DFT results

With LDA, we obtain for NaYbS2 (R-3m) (remark: in its own antiferromagnetic order) a total magnetic moment per atom of 0.00 μB per atom. Experimentally, NaYbS2 (R-3m) has a saturation moment per atom of 0.4 μB (in a saturating field, in the basal plane, high-field magnetization).
With PBEsol, we obtain for Fe5Si (Cmmm) a total magnetic moment per atom of 1.45 μB per atom.
With HSE06, we obtain for NiO (I4/mmm) a total magnetic moment per atom of 1.00 μB per atom.
Calculations on PtSb2S4 (P21/m) with r2SCAN+rVV10 yield a total magnetic moment per atom of 0.00 μB per atom.
Calculations on BaCo2Sb2 (Fmmm) with PBEsol+SOC yield a total magnetic moment per atom of 0.35 μB per atom.
Calculations on WFeSn (F-43m) with r2SCAN yield a total magnetic moment per atom of 0.00 μB per atom.
With r2SCAN+U+rVV10, we obtain for AgMn5I12 (C2/m) a total magnetic moment per atom of 1.33 μB per atom.
Calculations on MnNiSn (Cmcm) with r2SCAN yield a total magnetic moment per atom of 1.30 μB per atom.
With TM, we obtain for Co3Cu2 (R-3m) a total magnetic moment per atom of 1.00 μB per atom.
With r2SCAN, we obtain for BaSrCa2Au (P4/mmm) a total magnetic moment per atom of 0.05 μB per atom.
Calculations on NaSrAmWO6 (Cm) with r2SCAN yield a total magnetic moment per atom of 0.60 μB per atom.
Calculations on Mn2RhAuSb2 (P-4m2) with LAK yield a total magnetic moment per atom of 1.39 μB per atom.
Calculations on RbCrV2O7 (P2/c) with r2SCAN+U yield a total magnetic moment per atom of 0.27 μB per atom.
With r2SCAN, we obtain for Ca3SnF2 (Cmcm) a total magnetic moment per atom of 0.00 μB per atom.
Calculations on Mn2Th3N6 (I4/mmm) with r2SCAN yield a total magnetic moment per atom of 0.00 μB per atom.
Calculations on KPbCr2F9 (Pnma) with r2SCAN+U yield a total magnetic moment per atom of 0.00 μB per atom.
With r2SCAN+rVV10, we obtain for Fe4Ni (Fmmm) a total magnetic moment per atom of 2.28 μB per atom. Measurements on Fe0.8Ni0.2 (alloy) find a saturation moment per atom of 2.22 μB.
Calculations on Mg2Co3O8 (P-1) with r2SCAN+U yield a total magnetic moment per atom of 0.00 μB per atom.
With r2SCAN, we obtain for Nb3NiSi3 (C2/m) a total magnetic moment per atom of 0.00 μB per atom.
Calculations on TiMnPd6 (P4/mmm) with WC yield a total magnetic moment per atom of 0.53 μB per atom.
With r2SCAN+rVV10, we obtain for Na3Sc3USe8 (R-3m) a total magnetic moment per atom of 0.00 μB per atom.
With r2SCANh, we obtain for CdZnSiTe4 (I-4) a total magnetic moment per atom of 0.00 μB per atom.
Calculations on RbCaCdF6 (Imma) with r2SCAN yield a total magnetic moment per atom of 0.00 μB per atom.
With r2SCAN, we obtain for Hf3Co8Zn (R3m) a total magnetic moment per atom of 0.79 μB per atom.